First-principles data

r2SCAN predicts that InBS2 [R-3m] (300 K) has a median group velocity of heat-carrying phonons along the direction of lowest thermal conductivity of 1.2 km/s and a median lifetime of heat-carrying phonons along the direction of lowest thermal conductivity of 6.4 ps.

r2SCAN gives a neutral O vacancy in delafossite YCuO2 [R-3m] (O-rich) a defect formation energy without geometry optimisation of 6.02 eV and a variation of the total magnetic moment of 0.0 Bohr magnetons.

CHGNet 0.3.0 (machine-learned potential) predicts that Sr2CuZnO4 [P4/mmm] (+1% biaxial strain in the (001) plane) has a minimum optical phonon frequency ω_min at the Γ point (imaginary modes negative) of 21.70 1/cm.

PBEsol, with the gap widened to HSE06's predicts that SrCa4O5 [I4/m] (carriers: electrons) has an optical dielectric constant ε∞ with the gap opened to match HSE06 of 3.4 and a static relative permittivity εr with the bandgap opened to match HSE06 of 19.7.

r2SCAN gives Yb5Cu2Cd [I4/mcm] a stiffness coefficient c11 of 59.4 GPa, a stiffness coefficient c12 of 32.7 GPa, a stiffness coefficient c13 of 28.8 GPa, a stiffness coefficient c33 of 50.6 GPa, a stiffness coefficient c44 of 22.7 GPa and a stiffness coefficient c66 of 21.0 GPa.

r2SCAN predicts that Ti3Hf on amorphous ZrO2 (remark: a learned potential made the glass) has a workfunction of the detached gate metal of 3.588 eV and an ideal work of separation with unrelaxed surfaces of 4.571 J/m².

r2SCAN with HSE06 band edges gives crystalline MoC on amorphous ZrO2 with 2 O/nm² between them (remark: a learned potential made the glass; doubtful) a Schottky barrier Φp of 3.886 eV.

r2SCAN gives Sr6La4Zn3Ru2O20 [P1] a volume of 14 Å^3/atom.

r2SCAN predicts that Sr2TeF2 [I4/mmm] has a heat of formation of -3.3 eV atom⁻¹.

r2SCAN gives Y3BiO7 [P-1] a calculated band gap of 2.1 eV.

r2SCAN predicts that KBe2B3O7 [C2/c] has a dimensionless Fröhlich coupling strength for electrons of 2.19, a polaron binding energy for electrons of 184 meV, a polaronic electron mass of 0.89 mₑ, a Fröhlich polaron coupling constant for holes of 6.04 and a mean LO phonon frequency ωLO of 81 meV.

r2SCAN+rVV10 predicts that Fm-3m Co2FeAl(100) on Fm-3m MgO(100) (remark: this method failed a lab check: work of separation) has a work per unit area to separate the interface into two free surfaces of 2.13 J/m².

r2SCAN gives Mn5Rh [Cmmm] an unscreened Drude ħω_p of 3.48 eV, a lowest unscreened intraband plasma energy over electric-field directions of 2.42 eV, a lowest plasmon energy of 10.60 eV, a solar absorptance of an opaque sample of 45 %, a visible light transmittance of a 10 nm film of 18 % and an energy width ΔE of the hyperbolic window of 0.00 eV.

Experiment gives Yb3H8 (P-31m) a volume of 9.50 Å³/atom (diffraction). r2SCAN predicts that Yb3H8 [P-31m] has a volume of 9 Å^3/atom.

r2SCAN+rVV10 gives MnTi5Te10 [P-1] a N_3d(EF) of Mn in states/(eV·Mn atom) of 0.27, a N_3d(EF) of Ti in states/(eV·Ti atom) of 1.22, a N_5s(EF) of Te in states/(eV·Te atom) of 0.006 and a N_5p(EF) of Te in states/(eV·Te atom) of 0.14.

r2SCAN+U gives RbCrF6 [R-3] a width of the fully spin-polarized energy window below the VBM of 1.42 eV and an opposite-spin CBM relative to the overall CBM of 0.90 eV.

r2SCAN gives Ti4SiN3 [P63/mmc] a ρ_calc of 4.99 g/cm³, an energy above the convex hull of competing phases of 32 meV per atom, a crystal binding energy relative to isolated atoms of 6.34 eV atom⁻¹ and a density of states at the Fermi energy of 0.45 per eV per atom.

DD-RSH-CAM gives MgAlBO4 [Pnma] a calculated DD-RSH-CAM Eg(min. direct) − Eg(fundamental) of 0.07 eV.

r2SCAN predicts that HfTiAg2Ge4 [P4mm] has a number of 4s electrons per germanium atom in filled states of 1.4, a normalized first moment of the occupied Ge 4s projected density of states about EF of -8.51 eV, a number of 4p electrons per germanium atom in filled states of 2.9 and a normalized first moment of the occupied Ge 4p projected density of states about EF of -3.22 eV.

r2SCAN+U predicts that khoharite (Mg3Fe2Si3O12) has a Si-site Vzz of -2.08 ×10²¹ V/m², an asymmetry parameter of the electric field gradient at Si of 0.00, an O-site Vzz of 5.36 ×10²¹ V/m², an asymmetry parameter of the electric field gradient at O of 0.44, an absolute value of the nuclear quadrupole coupling constant of oxygen of 3.32 MHz and a maximum oxygen nuclear quadrupole resonance (NQR) frequency of 0.961 MHz.

PBEsol predicts that SiSn [Imm2] (at 2 GPa) has a volume of 27 Å^3/atom.

r2SCAN predicts that PaNi2H6 [P6/mmm] has a ⟨V_Bader⟩(Pa) of 19.9 Å3, a ⟨V_Bader⟩(Ni) of 10.9 Å3 and a ⟨V_Bader⟩(H) of 4.4 Å3.

r2SCAN gives wurtz-stannite Li2CdGeS4 a ⟨V_Bader⟩(Li) of 3.6 Å3, a ⟨V_Bader⟩(Cd) of 20.4 Å3, a ⟨V_Bader⟩(Ge) of 12.8 Å3 and a ⟨V_Bader⟩(S) of 32.5 Å3.

r2SCAN+rVV10 predicts that Cmc21 Si2N2O(100) on R-3m RbLuSe2(10-14) has a closest atomic contact across the interface of 2.06 Å.

r2SCAN+U gives Li4Ni3Sn3Nb2O16 [Cm] a heat of formation of -2.1 eV atom⁻¹.

r2SCAN+rVV10 gives CuNb4Se8 [C2/m] a heat of formation of -0.9 eV atom⁻¹.

r2SCAN gives Zr3NiRh2 [Cmmm] an ε′(633 nm) of -3.2 and an Im(ε) at 633 nm of 11.

r2SCAN+rVV10 predicts that orthorhombic perovskite CsCaI3 has a DOS effective mass md* of the conduction band of 1.6 mₑ, a Nc at 300 K of 4.9e+19 cm⁻³, an energy separation between the two lowest conduction bands of 0.00 eV, a mh of 2.4 mₑ, a m*_DOS,h of 6.0 mₑ and an effective density of states at the valence band edge at 300 K of 3.7e+20 cm⁻³.

HSE06 gives La2Co4Ge3As [Amm2] a calculated band gap of 0.0 eV.

In the lab, unstrained LaMnGe (P4/nmm) shows an ordered moment of 3.58 μB (for Mn, 2 K, neutron powder diffraction). HSE06 predicts that LaMnGe [P4/nmm] (+2% uniaxial strain along [001], other dimensions held) has a DOS within ~0.2 eV of EF of 0.381 states/eV per atom, a spin polarization near the Fermi level of -59.71 % and a largest single-site spin moment (m_max) of 3.996 Bohr magnetons.

r2SCAN predicts that Ba2Mg3AgSn4 [P-4m2] has a heat of formation of -0.5 eV atom⁻¹.

r2SCAN predicts that AlAsO4 [I-4] has a self-trapped hole (STH) level above Ev of 2.58 eV and a self-trapping energy for holes of 1.028 eV.